Calculated properties

Crystal & Symmetry & System & Theory & Remark & Result & expt. \\
\hline
Ag$_{4}$InGa$_{4}$ & No. 137 & - & DFT-r2SCAN & - & electronic DOS at the Fermi energy 0.26 per eV per atom & - \\
Ba$_{3}$In$_{3}$Ga$_{2}$ & No. 194 & - & DFT-r2SCAN & - & E$_{form}$ -0.5 eV atom⁻¹ & - \\
Ta3V3Ir2 & Pmm2 & - & DFT-r2SCAN & - & bare intraband plasma frequency ħω_p 3.69 eV; lowest plasmon energy 23.60 eV; localized surface plasmon resonance quality factor −ε$_{1}$/ε$_{2}$ at 633 nm 0.06; absorptance averaged over the solar spectrum in the opaque limit 35 %; daylight transmission at 10 nm thickness 11 %; spectral extent of optical hyperbolicity 0.00 eV & - \\
CsTmZnTe$_{3}$ & No. 63 & substitutional vanadium impurity at the Zn site, in the growth limit that most favours this defect & r²SCAN+rVV10 with HSE06 band edges & - & formation energy (charge +3, Fermi level at VBM) 1.01 eV; formation energy (charge +2, Fermi level at VBM) 0.26 eV; formation energy (charge +1, Fermi level at VBM) 0.08 eV; formation energy (charge 0, Fermi level at VBM) 0.72 eV; formation energy (charge -1, Fermi level at VBM) 2.27 eV; formation energy (charge -2, Fermi level at VBM) 4.39 eV & - \\
MgScCo$_{2}$Ni$_{2}$ & No. 44 & - & DFT-HSE06 & - & E$_{form}$ -0.4 eV atom⁻¹ & - \\
AgTa(PO$_{4}$)$_{2}$ & No. 12 & P 2p3/2 core electrons & DFT-HSE06 & - & core-level-to-VBM binding energy difference 131.37 eV & - \\
InGe$_{3}$ & No. 139 & - & RPA@r²SCAN & doubtful: the cell and its end members may not have kept one structure & ΔE$_{mix}$ vs. I4/mmm In and I4/mmm Ge 23.21 meV/atom & - \\
LiNpSb$_{2}$ & No. 129 & - & r²SCAN+rVV10 & - & E$_{form}$ -0.8 eV atom⁻¹ & - \\
LaTiGe$_{3}$ & No. 194 & hole carriers & HSE06 + spin-orbit coupling & - & thermopower at 300 K for a doping level of 1e+18 cm⁻³ -10 μV K⁻¹; thermopower at 300 K for a doping level of 1e+19 cm⁻³ -10 μV K⁻¹; thermopower at 300 K for a doping level of 1e+20 cm⁻³ -9 μV K⁻¹; thermopower at 300 K for a doping level of 1e+21 cm⁻³ 1 μV K⁻¹ & - \\
2H-MoSe$_{2}$ & - & - & r²SCAN+rVV10 & - & bandgap pressure coefficient α$_{P}$ -89.9 meV/GPa; theoretical bandgap volume deformation potential α$_{V}$ 3.48 eV; theoretical volume deformation potential of the minimum direct band gap -0.68 eV; bulk modulus 38.7 GPa & bulk modulus = 45.7 GPa \\
Sr$_{7}$PtGa$_{16}$Te$_{16}$Se$_{16}$ & No. 3 & - & HSEsol & - & net magnetic moment μ 0.0 μB/atom & - \\
FeSiN$_{2}$ & No. 9 & - & DFT-r2SCAN & - & net magnetic moment μ 0.0 μB/atom & - \\
TlCuMn$_{2}$Cl$_{8}$ & No. 147 & - & r²SCAN+U+rVV10 & - & V$_{zz}$(Tl) 0.56 ×10²¹ V/m²; asymmetry parameter η of the Tl EFG tensor 0.00; V$_{zz}$(Cu) -0.48 ×10²¹ V/m²; asymmetry parameter η of the Cu EFG tensor 0.00; Cu quadrupolar coupling constant C$_{Q}$ (absolute value) 2.53 MHz; highest nuclear quadrupole resonance frequency of copper 1.26 MHz & - \\
Ti$_{8}$MnAl$_{7}$ & No. 139 & double counting: fixed, kelvin: 600 & PBEsol+DMFT at 600 K with a fixed double counting, paramagnetic & - & charge gap of the paramagnetic DMFT solution 0.0 eV; DMFT mass renormalization 1.30; DMFT-calculated electronic heat capacity coefficient per f.u. 46.6 mJ/(mol K²); largest screened local moment along one axis from paramagnetic DMFT 0.40 μ_B; largest instantaneous local magnetic moment along one axis from DMFT 2.05 μ_B & - \\
ordered Ta$_{0.5}$Nb$_{0.5}$Mo$_{4}$ & No. 83 & - & DFT-r2SCAN & - & mean atomic volume 16 Å³ per atom & - \\
VNi3 & Pmmn & - & DFT-r2SCAN & - & E$_{form}$ -0.2 eV atom⁻¹ & - \\
Sr$_{2}$VN$_{3}$ & No. 15 & substitutional Si impurity at the vanadium site ($\mathrm{Si_{V}}$), in the growth limit that most favours this defect & r²SCAN with HSE06 band edges & further charges may be stable & formation energy (charge +1, Fermi level at VBM) 1.36 eV; formation energy (charge -1, Fermi level at VBM) 1.41 eV & - \\
LaCu$_{3}$Au$_{2}$ & No. 191 & - & DFT-r2SCAN & - & ε$_{2}$^inter(0.5 eV) 60; ε$_{2}$^inter(0.75 eV) 47; ε$_{2}$^inter(1 eV) 27; ε$_{2}$^inter(1.25 eV) 17; ε$_{2}$^inter(1.5 eV) 12; ε$_{2}$^inter(2 eV) 9.1 & - \\
PrRhC$_{2}$ & No. 38 & - & DFT-r2SCAN & - & resistivity–mean free path product along the worst axis 47.8 ×10⁻¹⁶ Ω m² & - \\
MgGaCrS$_{4}$ & No. 74 & - & DFT-r2SCAN & - & electron effective mass along [001] 0.38 mₑ; electron effective mass along [010] 0.45 mₑ; a-axis electron effective mass 0.52 mₑ & - \\
ScZrTi$_{2}$P$_{2}$ & No. 107 & - & PET-MAD-S 1.6 (machine-learned potential) & - & wavenumber of the lowest-lying optical phonon at the Brillouin zone centre (negative if imaginary) 160.9 cm^-1 & - \\
CaMgP$_{2}$Se$_{6}$ & No. 146 & - & r²SCAN+rVV10 & - & rigidity modulus 15.7 GPa; Young's modulus 39.0 GPa; ν 0.24; crystallographic density D$_{x}$ 3.92 g/cc; bulk modulus 20.8 GPa; universal elastic anisotropy (A$_{U}$) 2.8 & - \\
InAl3BSb5 & R3m & - & DFT-r2SCAN & - & near-Fermi-level density of states (DOS, window half-width ≈ 0.2 eV) 0.033 states/eV per atom & - \\
Mo3P & I-42m & - & DFT-r2SCAN & - & electron-phonon coupling strength 0.94; percentage of the electron-phonon coupling constant λ from the three lowest branches 15 %; T$_{c}$ 11 K; superconducting critical temperature T$_{c}$ (anisotropic calculation) 12 K; McMillan T$_{c}$ 12 K; Allen-Dynes superconducting critical temperature 12 K & superconducting temperature = 5.31 K \\
MgZn$_{2}$O$_{3}$ & No. 31 & - & DFT-HSE06 & - & theoretical direct band gap 2.968 eV & MgZn2O3 (alloy, P63mc): band gap = 3.99 eV (film, optical transmission) \\
Rh$_{7}$Si & No. 225 & - & DFT-r2SCAN & metallic, and in good metals electrons carry most of the heat & Pugh's ratio B/G 1.92; P-wave velocity V$_{P}$ 6.35 km/s; transverse elastic wave velocity v$_{t}$ 3.52 km/s; Debye sound velocity v$_{D}$ 3.92 km/s; Debye temperature 491 K; κ$_{ph}$,min 1.3 W m-1 K-1 & - \\
ZrVB$_{4}$ & No. 191 & - & DFT-r2SCAN & - & rigidity modulus 238 GPa; Young's modulus 550 GPa; ν 0.15; crystallographic density D$_{x}$ 5.71 g/cc; bulk modulus 262 GPa; universal elastic anisotropy (A$_{U}$) 0.12 & - \\
Hf$_{2}$Pd$_{2}$Au & No. 63 & - & DFT-r2SCAN & - & rigidity modulus 57 GPa; Young's modulus 154 GPa & - \\
LiVO$_{2}$(TeO$_{3}$) & No. 19 & - & DFT-r2SCAN & - & ν of the strongest IR band 718 cm^-1; intensity of the strongest infrared line 1172 km/mol; infrared intensity sum 7681 km/mol; highest polar LO phonon frequency 962 cm^-1 & - \\
Mg$_{2}$Rh$_{3}$Ge$_{2}$ & No. 160 & - & DFT-r2SCAN & - & rigidity modulus 55.8 GPa; Young's modulus 148 GPa; ν 0.32; crystallographic density D$_{x}$ 7.73 g/cc; bulk modulus 138 GPa; universal elastic anisotropy (A$_{U}$) 0.14 & - \\
amorphous H49C40B11 at 1.324 g/cm³ & - & - & r²SCAN+rVV10 & a learned potential made the glass & constant-volume specific heat (harmonic approximation, 500 K) 2.02 J/(g K); constant-volume specific heat (harmonic approximation, 600 K) 2.29 J/(g K) & - \\
Ru$_{2}$SiB$_{2}$ & No. 139 & - & DFT-r2SCAN & - & bulk modulus K 301 GPa & - \\